Experimental results

Experiment gives Cs (bcc, Im-3m, 2 atoms per cell, equilibrium value at absolute zero) a conventional cell volume of 221 Å³.

Experiment gives MnP2HO7 (P21/c, Z = 4, diffraction) a conventional cell volume of 486 Å³.

Experiments find that Sr3V2O8 (R-3m, hexagonal axes, 39 atoms per cell, powder, 295 K, combined X-ray and neutron Rietveld refinement) has a conventional cell volume of 550 Å³.

Experiments find that PbWO4 (H0_4, I41/a, 24 atoms per cell) has a conventional cell volume of 357 Å³.

Experiments find that OsB2 (orthorhombic, Pmmn, 6 atoms per cell, powder XRD) has a conventional cell volume of 55 Å³.

Experiments find that CsSmZnTe3 (Cmcm, 24 atoms per cell, 153 K, diffraction) has a conventional cell volume of 871 Å³.

Experiments find that MnTe (B8, P63/mmc, Z = 2) has a conventional cell volume of 100 Å³.

Experiment gives BaCd4Pt2 (P42/mnm, Z = 2, 293 K, diffraction) a conventional cell volume of 313 Å³.

Experiment gives C3H3Br (P-1, 42 atoms per cell, 118 K, diffraction) a conventional cell volume of 501 Å³.

Experiments find that Ba (bcc, Im-3m, 2 atoms per cell) has a conventional cell volume of 126 Å³.

Experiment gives MnNb2O6 (Pbcn, 36 atoms per cell, diffraction) a conventional cell volume of 422 Å³.

Experiment gives PdTe2 (CdI2 type, P-3m1, 3 atoms per cell, 557 K) a conventional cell volume of 73 Å³.

Experiment gives H12WC2S4N2 (Pnma, 84 atoms per cell, 170 K, diffraction) a conventional cell volume of 1050 Å³.

Experiments find that KNa2LiTi2Fe2Si8O24 (Cc, Z = 4, 293 K, diffraction) has a conventional cell volume of 1840 Å³.

Experiment gives K3UO2F5 (I41/a, 88 atoms per cell) a conventional cell volume of 1520 Å³.

Experiments find that TiAg2O3 (C2/c, 48 atoms per cell, diffraction) has a conventional cell volume of 633 Å³.

Experiment gives C9H7N3OS (P-1, 42 atoms per cell, 298 K, diffraction) a conventional cell volume of 461 Å³.

Experiment gives Cs2NaVCl6 (Fm-3m, 40 atoms per cell, 296 K, diffraction) a conventional cell volume of 1110 Å³.